Simulation summary

formula & space group & case & method & result & experiment \\
\hline
NaCaB5O6(OH)6·5H2O & P-1 & - & B3LYP & mean atomic volume 8.8 Å^3/atom & volume = 8.61 Å³/atom (diffraction) \\
A-site-ordered perovskite BaLaCo2O6 & P4/mmm, tetragonal & neutral La vacancy defect, La-rich & r²SCAN+U & formation energy before geometry optimization 14.56 eV; change in net magnetisation 0.0 μ_B & - \\